ordered In1.5Ga1.5NPAs (P1)
functional: r²SCAN
enthalpy of formation: -0.22 eV/atom

C14H12N2Se4 (P-1)
functional: r²SCAN+D4
enthalpy of formation: 0.05 eV/atom

Ba2HoTaO6 (Fm-3m)
functional: r²SCAN
enthalpy of formation: -3.50 eV/atom

SnMoSe4 (C2/m)
functional: rev-vdW-DF2
enthalpy of formation: -0.31 eV/atom

LiScTe2 (P-3m1)
functional: LDA
remark: doubtful: it includes the strain energy of another functional's geometry
enthalpy of formation: -1.22 eV/atom

La3Si2O (C2/c)
functional: r²SCAN
enthalpy of formation: -1.50 eV/atom

Sc6Pt2O (P2_1/c)
functional: r²SCAN
enthalpy of formation: -1.39 eV/atom

Pd3Pb (Pm-3m)
functional: GGA-PBE
enthalpy of formation: -0.28 eV/atom
experimental value: formation enthalpy -118.4 kJ/mol (high-temperature direct synthesis calorimetry)

Ba2TcO4 (I4/mmm)
functional: GGA-PBEsol
remark: doubtful: two programs disagree under PBEsol
enthalpy of formation: -2.40 eV/atom

U4Tc7Si6 (Im-3m)
functional: r²SCAN
enthalpy of formation: -0.60 eV/atom

ordered ZnSn0.5Ge0.5N2 (I-4)
functional: r²SCANh
enthalpy of formation: -0.20 eV/atom

SnGe5Te6 (P2/m)
functional: r²SCAN
enthalpy of formation: -0.03 eV/atom